r2SCAN+rVV10 run on LaFeN2 in I-42d finished: E_f = -0.83 eV per atom
r2SCAN meta-GGA run on ZrNiCuSn in F-43m finished: volume = 15.8 Å^3/atom
r2SCAN meta-GGA run on SiGe5N8 in Pm, +1.5% biaxial strain in the (001) plane finished: E_strained − E_unstrained = 6.262 meV atom⁻¹, average in-plane stress (σxx + σyy)/2 (tensile > 0) = 5.641 GPa
HSE06 hybrid DFT run on silicon monotelluride (SiTe) in Cmc2_1 finished: calculated band gap = 0.99 eV; vs measured: SiTe (amorphous): optical gap = 1.24 eV (mobility edge to mobility edge transition, pump-probe reflectivity)
r2SCAN+U run on CaUF6 in P4_2/m finished: E_f = -4.10 eV per atom
r2SCAN meta-GGA run on YMnGe in P4/nmm finished: crystal density = 5.98 g/cm^3, signed distance to the hull of all other phases (positive above) = -48 meV atom⁻¹, atomisation energy per atom = 4.46 eV per atom, DOS(EF) = 0.25 per eV per atom
r2SCAN meta-GGA run on LaCoSi2 in Cmcm finished: crystal density = 5.88 g/cm^3, atomisation energy per atom = 5.18 eV per atom, DOS(EF) = 0.489 per eV per atom
HSE06 hybrid DFT run on rocksalt lithium iodide finished: calculated band gap = 5.14 eV; vs measured: band gap = 6.1 eV (rock salt, mostly low-temperature values)
PBEsol with the coupling to phonons run on Sc2TcAl in Fm-3m finished: linear specific heat coefficient = 6.69 mJ/(mol K²)
r2SCAN meta-GGA run on SmAgTe2 in P-3m1 finished: crystal density = 7.17 g/cm^3, signed distance to the hull of all other phases (positive above) = 16 meV atom⁻¹
optB88-vdW run on AgMgPdSn in F-43m finished: lowest zone-centre optic mode frequency (negative when imaginary) = 78.40 1/cm
r2SCAN+rVV10 run on α-KNO3 in Pnma finished: E_f = -1.11 eV per atom; vs measured: formation enthalpy = -117.76 kcal/mol, or -1.0213 eV/atom (niter, 298 K)
r2SCAN+rVV10 run on TlGeIBr2 in Cm finished: magnetization M = 0.00 μB per atom
PET-MAD-S 1.6 (machine-learned potential) run on fluorite-type lutetium dihydride in Fm-3m, (001)-plane biaxial strain: +1.5% (remark: without LO-TO splitting) finished: highest optical phonon frequency at Γ = 1222 1/cm; vs measured: unstrained LuH2 (Fm-3m): highest zone-centre phonon = 1200 cm⁻¹ (powder, Raman spectroscopy)
r2SCAN+rVV10 run on ZrV2O6F2 in C2/m finished: crystal density = 3.48 g/cm^3, atomisation energy per atom = 6.16 eV per atom
r2SCAN meta-GGA run on InAlTeO6 in P312 finished: E_f = -1.97 eV per atom
PET-OMat-S (machine-learned potential) run on VWSi in F-43m finished: volume = 17.3 Å^3/atom
DFT (PBEsol) run on Ag in Fm-3m, +0.75% biaxial strain in the (001) plane finished: volume = 16.7 Å^3/atom; vs measured: unstrained Ag (Fm-3m): volume = 17.06 Å³/atom (diffraction)
DFT (PBEsol) run on MgAg2Sb in Cmcm finished: crystal density = 7.48 g/cm^3, DOS(EF) = 0.29 per eV per atom
DFT (PBEsol) run on cuprite cuprous oxide finished: calculated band gap = 0.55 eV; vs measured: band gap = 2.06 eV (cuprite)
r2SCAN meta-GGA run on ceria (CeO2), under an applied pressure of 2.5 GPa (remark: doubtful) finished: electron effective mass m* = 3.35 m₀
r2SCAN meta-GGA run on MgAl3C3 (0001) surface in P6_3/mmc finished: surface energy γ = 1.37 J/m²
optB86b-vdW run on RuIrAgCu in P3m1 finished: E_f = 0.18 eV per atom
HSEsol run on Ca2PdN2 in Cmc2_1 finished: calculated band gap = 2.46 eV